Computed values

r²SCAN gives Nb6NiPd [I4/mmm] a Fermi-level density of states of 1.02 per eV per atom.
GGA-PBEsol gives InAlB2N4 [Pm] an electron band mass of 0.37 m_0.
r²SCAN + spin-orbit coupling gives valence-band holes in monoclinic ordered Hg0.5Cd0.5Te [Cm, monoclinic] (remark: The undoped crystal's own electrons and holes change the coefficient by 10 μV/K or more up to 10¹⁸ per cm³ at 300 K, up to 10¹⁹ at 600 K and up to 10¹⁹ at 900 K, and the second set's often at heavier doping and lower temperature too. Those values, of which some even have their sign reversed, hang on the gap, and on giving electrons and holes the same relaxation time. r2SCAN usually makes a gap too narrow. HSE06 gives these bands a gap of 0.46 eV) a peak thermoelectric power factor per relaxation time at room temperature of 4.8 ×10¹⁰ W/(m K² s), a peak thermoelectric power factor per relaxation time at 600 K of 14 ×10¹⁰ W/(m K² s) and a peak thermoelectric power factor per relaxation time at 900 K of 26 ×10¹⁰ W/(m K² s).
r²SCAN gives tetragonal Ni2PdAl3 [P4/mmm, tetragonal] an ε2 at 0.5 eV excluding the intraband (Drude) term of 24, an ε2 at 0.75 eV excluding the intraband (Drude) term of 9.2, an ε2 at 1 eV excluding the intraband (Drude) term of 3.1, an ε2 at 1.25 eV excluding the intraband (Drude) term of 2.4, an ε2 at 1.5 eV excluding the intraband (Drude) term of 3.1 and an ε2 at 2 eV excluding the intraband (Drude) term of 4.3.
r²SCAN predicts that hexagonal NpPuB4 [P6/mmm, hexagonal] has an average volume per atom of 11.5 Å³/atom.
rev-vdW-DF2 gives B2 ruthenium monoaluminide a K0 of 212 GPa. In the lab, it shows a bulk modulus of 208 GPa (polycrystal, experimental column of Table 8).
HSE predicts that apatite-type Cd5(PO4)3Cl has a calculated direct gap Eg^dir of 3.96 eV and a calculated band-gap energy (incl. SOC) of 3.96 eV.
r²SCAN gives orthorhombic Y2Fe5Si4 [Fmmm, orthorhombic] a Drude plasma energy ħΩ_p of 1.79 eV, an rms band velocity at the Fermi level of 2.25 ×10⁵ m/s, a ρλ of 37.1 ×10⁻¹⁶ Ω m², a minimum plasma frequency of 1.37 eV, a ħω_p (max) of 2.02 eV and a ρλ product along the best axis of 31.1 ×10⁻¹⁶ Ω m².
MS2 gives orthorhombic TaMoAu2 [Pmmm, orthorhombic] (fixed TaMoIr2 cell) an electronic density of states near the Fermi level (within about 0.2 eV) of 0.884 states/eV per atom and an average Fermi velocity of 3.702 10⁵ m/s.
r²SCAN predicts that orthorhombic ZnInON [Pmc2_1, orthorhombic] (T/K = 300) has a κph of 28 W/(m K), a phonon thermal conductivity of the isotopically pure crystal of 28 W/(m K), a lattice thermal conductivity at a grain size of 100 nm of 13 W/(m K), a lattice heat diffusivity of 11 mm²/s, a volumetric specific heat at constant volume of 2.42 MJ/(m³ K) and a mode-heat-capacity-weighted average anharmonic linewidth as a percentage of frequency of 0.98.
r²SCAN predicts that cubic Zr6Ir7Ga16 [Fm-3m, cubic] has a dip position in the reflection spectrum of 700 nm and a dip reflectance of 46 %.
LDA predicts that the (010) surface plane of orthorhombic InBiTe [Pnma, orthorhombic] (t_film = 4.4 Å) has a work function φ of 4.90 eV.